At the r²SCAN+rVV10 level, Al–La–Sc–O glass (24.8 at.% Al, 12.4 at.% La, 2.8 at.% Sc and 60 at.% O) (remark: a learned potential made the glass; this method failed its lab check; its conductivities tend to be low) shows an Allen–Feldman thermal conductivity κAF at 300 K of 0.900 W/m-K and a thermal diffusivity at 300 K of 0.400 mm²/s.

According to r²SCAN+rVV10, C10H8CuN2O6PV (space group P-1) has a C24 of 3.2 GPa, a C25 of -4.6 GPa, a C26 of -5.3 GPa, a C34 of 3.3 GPa, a C35 of 8.6 GPa and a C36 of 0.2 GPa.

At the HSE06 hybrid DFT level, NiAg3 (space group I4/mmm, #139) shows a calculated bandgap of 0.00 eV.

According to r2SCAN meta-GGA, Ca2Au4AlSi3 (space group P-4m2) (remark: metallic, and in good metals electrons carry most of the heat) has a B/G ratio of 2.65, a longitudinal elastic wave velocity (vl) of 4.25 km/s, a S-wave velocity VS of 2.13 km/s, a Debye sound velocity vD of 2.39 km/s, a Debye temperature θD of 266 K and a minimum lattice contribution to the thermal conductivity of 0.66 W/m-K.

At the r²SCAN+rVV10 level, BaSrAuP (space group F-43m, #216) shows a me* (DOS) of 0.91 m_0, a Nc at 300 K of 2.2e+19 per cm³, a spacing of the two lowest CBs of 1.13 eV, a hole mass of 0.34 m_0, a hole DOS mass mdh of 1.6 m_0 and an effective density of states in the valence band at 300 K of 5.1e+19 per cm³.

At the vdW-DF2 level, monoclinic TaNi3 shows a lattice constant a of 4.650 Å, a lattice constant b of 5.241 Å, a length of lattice vector c of 8.853 Å and a lattice parameter β of 100.70 deg. Experiment gives TaNi3 (P21/m) a = 4.532, b = 5.125, c = 8.632 Å (quoted cell, on the paper's own axes).

At the rVV10 level, HgF (space group I4/mmm, #139) shows a mean atomic volume of 18.9 Å3/atom. As measured, it has a volume of 18.25 Å³/atom (diffraction).

At the HSE06 hybrid DFT level, AgBiSb2Te4 (space group Cmmm, #65) shows a N(E) within ~0.4 eV of EF of 0.405 states/eV per atom.

According to r2SCAN meta-GGA, Y2AlGe2 (space group Immm, #71) has a bulk modulus K of 85 GPa.

At the r2SCAN meta-GGA level, SrMg6Zn2 (space group P4/mmm, #123) shows an imaginary part of the dielectric constant due to interband transitions at 0.5 eV of 68, an imaginary part of the dielectric constant due to interband transitions at 0.75 eV of 49, an imaginary part of the dielectric constant due to interband transitions at 1 eV of 35, an imaginary part of the dielectric constant due to interband transitions at 1.25 eV of 35, an imaginary part of the dielectric constant due to interband transitions at 1.5 eV of 20 and an imaginary part of the dielectric constant due to interband transitions at 2 eV of 17.

At the r2SCAN meta-GGA level, Ca2Cu4AgGe3 (space group P-4m2, #115) shows a first-neighbor distance r(Cu–Ge) of 2.36 Å, a first-neighbor distance r(Cu–Ag) of 2.51 Å and a first-neighbor distance r(Ca–Ge) of 3.16 Å.

According to r²SCAN+rVV10, Rb2CdZnCl6 (space group R-3, #148) has an electron mass m* in the basal (ab) plane of 0.31 m_0 and an electron mass parallel to the c-axis of 0.29 m_0.

According to HSE06 hybrid DFT, Y5Sc3As7P (space group R3m, #160) has a calculated bandgap of 0.00 eV.

According to r2SCAN meta-GGA, V2CrNi (space group P4/mmm) has a mean atomic volume of 12.4 Å3/atom.

According to r2SCAN meta-GGA, Pd8Si2Te (space group C2/m) has a density of states at the Fermi level of 0.33 per eV per atom.

At the r2SCAN meta-GGA level, Zr3Co2Cu3 (space group P-62m, #189) shows a volume scaling exponent of the magnetic moment of 4.67 and a bulk modulus B of 130 GPa.

According to r²SCAN+rVV10, Ag2PtCl6 (space group R-3, #148) has an in-plane (ab) hole effective mass of 2.9 m_0 and a hole effective mass along the c axis of 34 m_0.

At the r2SCAN meta-GGA level, LaWFe11 (space group Imm2, #44) shows a volume scaling exponent of the magnetic moment of 0.71 and a bulk modulus B of 134 GPa.

According to r²SCAN+U, CuFeO(AsO4) (space group Pnma, #62) has a maximum local magnetic moment of 3.84 μ_B, a magnetization of 0.49 T and an energy of the lowest non-ferromagnetic order relative to the ferromagnetic state of -55 meV per magnetic atom.

At the PBEsol+SOC level, HfNiAu (space group I4mm, #107) shows an electron–phonon coupling constant λ of 0.22, a proportion of the total e-ph coupling strength λ carried by the three lowest-lying branches of 40 %, a superconducting transition temperature of 0.00 K, an anisotropic Tc of 0.00 K, a phonon-enhanced Sommerfeld coefficient of 3.3 mJ/(K² mol of formula units) and a spin-summed Fermi-level DOS of 0.38 per eV per atom.

According to r2SCAN meta-GGA, SrPdZn6 (space group P4/mmm) has a calculated bandgap of 0.00 eV.

At the r2SCAN meta-GGA level, ErIr3B2 (space group P6/mmm, #191) shows a lightness (L*) of 80, a CIE 1976 a* coordinate of -3, a yellowness (b*) of 9 and a C* value in CIELAB color space of 10.

At the HSE06 hybrid DFT level, Rb2LiCuCl6 (space group Fm-3m, #225) shows a calculated direct gap Eg^dir of 1.36 eV.

According to r2SCAN meta-GGA, Sr4MgFe3O12 (space group Im-3m, #229) has a calculated bandgap of 0.00 eV.

At the r2SCAN meta-GGA level, Ca16RuSi7O32 (space group Cm, #8) shows a mean atomic volume of 13.9 Å3/atom.

At the HSE06 hybrid DFT level, NbPdGe (space group P6_3mc, #186) shows a N(E) within ~0.2 eV of EF of 0.389 states/eV per atom.

According to r2SCAN meta-GGA, La2Rh4Sn3As (space group P-4m2) has an As NQCC (absolute value) of 59.2 MHz and a max. NQR freq. (As) of 29.6 MHz.

According to r²SCAN+rVV10, P-62m CaAgP(0001) on P-3m1 CaZn2As2(0001), fit 2 has an interfacial work of separation of 1.01 J/m2, a shortest nearest-neighbour distance across the interface of 2.33 Å and an interface dipole potential of -1.71 eV.

At the HSE06 hybrid DFT level, FePtO4 (space group Imm2) (remark: doubtful) shows a calculated bandgap of 0.86 eV.

According to r²SCAN+rVV10 shifted to the HSE06 gap, KLaSiTe4 (space group P21) has a static refractive index n(0) of 2.62, an electronic dielectric constant of 6.86, a n(589 nm) of 3.00, an optical anisotropy Δn in the long-wavelength limit of 0.152, an optical birefringence at 589 nm of 0.342 and an energy at which direct absorption first reaches 1 per micrometre of 2.16 eV.

According to r2SCAN meta-GGA, CmTaO4 (space group C2/c, #15) has a formation energy of -3.42 eV atom⁻¹.

At the HSE06+SOC level, electrons as charge carriers in SrZrTeO6 (space group P-31c, #163) shows a Seebeck coefficient α for a doping density of 1e+18/cm³ at 600 K of -604 uV/K, a Seebeck coefficient α for a doping density of 1e+19/cm³ at 600 K of -408 uV/K, a Seebeck coefficient α for a doping density of 1e+20/cm³ at 600 K of -222 uV/K and a Seebeck coefficient α for a doping density of 1e+21/cm³ at 600 K of -69 uV/K.